Computed values

rhombohedral magnesium tin nitride (MgSnN2) (R-3m); DFT-HSE06; computed E_g^dir: 3.50 eV; density: 6.40 g cm⁻³; E_hull (compound itself excluded from the hull): 81 meV per atom [measured: MgSnN2 (alloy, Fm-3m): band gap 2.3 eV]
orthorhombic K2Zn3SiAs4 (C222); DFT-HSE06; computed E_g^dir: 0.95 eV; density: 4.19 g cm⁻³; E_hull (compound itself excluded from the hull): 24 meV per atom
monoclinic Cs3Fe5O12 (Pm); r2SCAN+U; computed E_g^dir: 0.52 eV
MgZrS2 (P63/mmc); DFT-HSE06; computed E_g^dir: 0.82 eV
triclinic CaLu2O2F4 (P-1); DFT-HSE06; computed E_g^dir: 6.23 eV; density: 7.66 g cm⁻³; E_hull (compound itself excluded from the hull): 150 meV per atom
trigonal barium zincate (BaZnO2) (P3_121); r2SCANh; computed E_g^dir: 3.72 eV; density: 5.83 g cm⁻³; E_hull (compound itself excluded from the hull): -12 meV per atom
orthorhombic cesium cadmium triiodide (CsCdI3) (Fmmm); DFT-HSE06; computed E_g^dir: 4.38 eV; density: 2.21 g cm⁻³
triclinic Ca2TiV2F18 (P-1); DFT-r2SCAN; computed E_g^dir: 3.37 eV
monoclinic K2AgRhCl6 (P2_1/c); HSEsol; computed E_g^dir: 2.60 eV; density: 3.53 g cm⁻³; E_hull (compound itself excluded from the hull): 4 meV per atom
t-lithium manganese(III) oxide; r2SCAN+U; computed E_g^dir: 1.92 eV
tetragonal CsTlF2 (P4mm); DFT-HSE06; computed E_g^dir: 4.40 eV
rhombohedral titanium dichloride (TiCl2) (R-3m), spin polarization neglected; HSE06+D3; computed E_g^dir: 1.70 eV; density: 3.65 g cm⁻³ [measured: TiCl2 (P-3m1): density 3.13 g/cm³ (298 K, printed as relative density)]
Na4BaP2 (R-3m); DFT-HSE06; computed E_g^dir: 1.62 eV
hexagonal CsBaIrH6 (P6_3mc); DFT-HSE06; computed E_g^dir: 4.58 eV
Ra2SrMoO6 (P21); DFT-HSE06; computed E_g^dir: 3.71 eV
Pb2PaO4Cl (P4/mmm); DFT-PBE; computed E_g^dir: 2.20 eV
trigonal RbTl2IBr2 (P-3m1); DFT-HSE06; computed E_g^dir: 3.35 eV
ZnBe4S5 (P3m1); DFT-HSE06; computed E_g^dir: 4.82 eV; density: 2.83 g cm⁻³; E_hull (compound itself excluded from the hull): 41 meV per atom
monoclinic TlBr2F (C2/m); r2SCAN+rVV10; computed E_g^dir: 2.04 eV
hexagonal CuNbS2 (P6_3mc); DFT-HSE06; computed E_g^dir: 1.43 eV
monoclinic Tl4Nb2S11 (C2); r2SCAN+rVV10; computed E_g^dir: 1.16 eV
monoclinic TlLuZrF10 (P2_1); DFT-HSE06; computed E_g^dir: 5.45 eV
tetragonal PtHf2O6 (P4_2/mnm); DFT-HSE06; computed E_g^dir: 3.26 eV
tetragonal NaMgN (P4/nmm); DFT-HSE06; computed E_g^dir: 1.96 eV
monoclinic sodium hexachlorohafnate (Na2HfCl6) (P2_1/c); DFT-HSE06; computed E_g^dir: 5.56 eV
trigonal Rb2ZrSe6 (P3); DFT-HSE06; computed E_g^dir: 2.34 eV
ferroelectric LiNbO3 (R3c); DFT-HSE06; computed E_g^dir: 4.99 eV [measured: smallest direct gap 4.0 eV (single crystal, 298 K, direct transition)]
orthorhombic Rb2Zn3S4 (Ibam); DFT-HSE06; computed E_g^dir: 3.83 eV
orthorhombic Rb2AgTaS4 (Fddd); DFT-HSE06; computed E_g^dir: 3.50 eV
tetragonal LaScN2 (P4/nmm); DFT-HSE06; computed E_g^dir: 0.92 eV; density: 5.66 g cm⁻³; E_hull (compound itself excluded from the hull): 161 meV per atom
YLF (lithium yttrium fluoride); PBE0; computed E_g^dir: 11.06 eV; density: 3.97 g cm⁻³; E_hull (compound itself excluded from the hull): -30 meV per atom [measured: optical gap 10.5 eV (host band transition energy), density 3.99 g/cm³ (scheelite)]
monoclinic Ag3F8 (P2_1/c); r2SCANh; computed E_g^dir: 2.02 eV; density: 5.29 g cm⁻³